{"formula": "Ta2Co", "sg": "I4/mcm", "case": "+1% biaxial strain in the (110) plane", "xc": "GGA-PBEsol", "volume per atom [A^3/atom]": 15.2, "experiment": "unstrained Ta2Co (I4/mcm): volume 15.49 Å³/atom (diffraction)"}